First-principles data

vanadium iridium carbide V2IrC in #194 / r²SCAN / modulus of rigidity 160 GPa / Young's modulus (Y) 405 GPa
rubidium potassium indium chloride RbKIn2Cl8 in #82 / r²SCAN+rVV10 / electron effective mass m* 0.63 m0
Mg-Hf-Rh-Ga compound Mg2HfRh4Ga in #123 / r²SCAN (remark: metallic, and in good metals electrons carry most of the heat) / Pugh's ductility index (B/G) 2.00 / longitudinal sound velocity vL 5.37 km/s / transverse sound velocity 2.94 km/s / mean sound speed 3.28 km/s / TD 397 K / lower limit of lattice thermal conductivity 1.0 W m-1 K-1
PtO2F2 in #2 / TASK / calculated smallest valence-to-conduction band gap at the same k-point 1.681 eV
iron orthotantalate (FeTaO4) in #12 / r²SCAN+U / cell volume per atom 12.8 Å³ per atom
rubidium uranium vanadium sulfide Rb3U3VS8 in #166 / r²SCAN+rVV10 / Fermi-level density of states g(EF) in the presence of SOC 0.27 per eV per atom
La2I5Cl in #6 / HSE06 / calculated smallest direct gap 3.28 eV / calculated energy gap including spin-orbit interaction 2.98 eV / calculated minimum direct band gap with spin-orbit coupling 2.98 eV
Ho3CuSiS7 in #173 / r²SCAN / excess energy of the non-polar reference phase over the polar crystal 303 meV atom⁻¹
rubidium barium gallium telluride RbBaGaTe3 in #63 / r²SCAN+rVV10 / energy above the ground-state hull 74 meV atom⁻¹ / cohesive energy per atom 3.46 eV per atom / crystallographic density Dx 4.68 g/cm^3 / formation energy per atom including spin-orbit coupling -1.192 eV per atom
iodosyl sulfate (SI2O6) in #15, (001) surface plane, O-terminated, with 2 O beneath / r²SCAN+rVV10 / Δz of surface O (positive away from the slab center) 0.00 Å
YSeF in P4/nmm / r²SCAN / cell volume per atom 17.7 Å³ per atom; vs measured: YSeF (Pnma): volume 21.28 Å³/atom (diffraction)
ytterbium cobalt osmium oxide Yb2CoOsO6 in #2 / HSE06 / maximum magnitude of the atomic-sphere moment μ(Co) 2.58 Bohr magnetons / maximum magnitude of the atomic-sphere moment μ(Os) 0.99 Bohr magnetons / maximum magnitude of the atomic-sphere moment μ(Yb) 0.95 Bohr magnetons